According to vdW-DF-cx, MgAl2H8 (P-3m1) has a density of 1.04 g cm⁻³ and an energy above the convex hull of competing phases of 55 meV per atom. In the lab, it shows a density of 1.1 g/cm³.

According to r²SCAN+rVV10, LaCuSi (P-6m2) has a magnetic moment per atom of 0.00 μB per atom.

At the GGA-PBE level, Gd3ScS6 (Pmn2_1) shows a magnetic moment per atom of 0.70 μB per atom.

According to GGA-PBEsol, CaNi2Al2 (I4/mmm) (wavelength: 555, thickness: 10) has a minimum plasma energy over polarizations of 4.97 eV, a principal plasma energy ratio ħω_p,mid/ħω_p,max of 1, a reflectance (555 nm) of 64 %, a −ε1/ε2 at 555 nm of 0.78, a CIE L* of 84 and a CIELAB red–green component of 0.00.

According to GGA-PBE, MgZnSe2 (R-3m) (remark: doubtful) has a one-third of the trace of the high-frequency dielectric tensor of 9.111 and a direction-averaged n(0) of 3.018.

According to r²SCAN+U, Cu4Co5O9 (P1) has a density of 6.50 g cm⁻³ and an energy above the convex hull of competing phases of 72 meV per atom.

According to r²SCAN, lanthanum monosulfide (P6_3/mmc) has a V/N of 26.3 Å3/atom. Experiment gives LaS (Fm-3m) a volume of 24.24 Å³/atom (diffraction).

At the HSE06 level, stannite Cu2HgSiTe4 shows a calculated bandgap of 0.87 eV.

At the r²SCAN level, α-germanium monotelluride (R3m) (at p = 2 GPa) shows a lattice constant a of 4.148 Å, a c of 10.64 Å, a density of 6.292 g cm⁻³, a mean nearest-neighbour (NN) spacing of 2.802 Å, a shortest Te nearest-neighbour distance of 2.802 Å and a longest Te bond length in the first coordination shell of 3.180 Å. As measured, GeTe (R3m) at ambient pressure has a density of 6.14 g/cm³. As measured, GeTe (rhombohedral, R3m) at ambient pressure has a = 4.17, c = 10.71 Å.

At the PET-OMAD-S (machine-learned potential) level, SrCa3F8 (Pm-3m) shows a G_Hill of 41.13 GPa, a polycrystalline Young's modulus (Hill) of 105.9 GPa, a highest Γ-point phonon frequency of the simulation cell of 388.4 cm^-1, an excess enthalpy over a mechanical mixture of Fm-3m CaF2 and Fm-3m SrF2 of 11.08 meV per atom, a ν (Hill average) of 0.287 and a longitudinal sound velocity vl (polycrystalline) of 6.205 km s⁻¹.

At the PET-OMAD-S (machine-learned potential) level, Rb4ClF3 (Pm-3m) shows a G_Hill of 12.24 GPa, a polycrystalline Young's modulus (Hill) of 31.35 GPa, a highest Γ-point phonon frequency of the simulation cell of 218.4 cm^-1, an excess enthalpy over a mechanical mixture of Fm-3m RbCl and Fm-3m RbF of 88.86 meV per atom, a ν (Hill average) of 0.280 and a longitudinal sound velocity vl (polycrystalline) of 3.429 km s⁻¹.

At the PET-OMAD-S (machine-learned potential) level, nickeline (nickel arsenide) (P6_3/mmc) (at p = 4 GPa) shows a K0 of 159 GPa.

According to GGA-PBE, barium manganese fluoride (Cmc2_1) has a magnetic moment per atom of 0.00 μB per atom.

According to HSE06, Pb2CdF6 (P31c) has a calculated bandgap of 5.47 eV.

At the r²SCAN level, NaMg2Sn2 (P-3m1) shows a magnetic moment per atom of 0.00 μB per atom.

At the GGA-PBEsol level, Ta2RuCu (I4/mmm) shows a D(E) averaged from about 0.2 eV below to about 0.2 eV above EF of 0.706 states/eV per atom, an avg. Fermi velocity vF of 4.767 10⁵ m/s, a G_Hill of 60.29 GPa, a polycrystalline Young's modulus (Hill) of 166.6 GPa, a C11 of 260.0 GPa and a C12 of 236.8 GPa.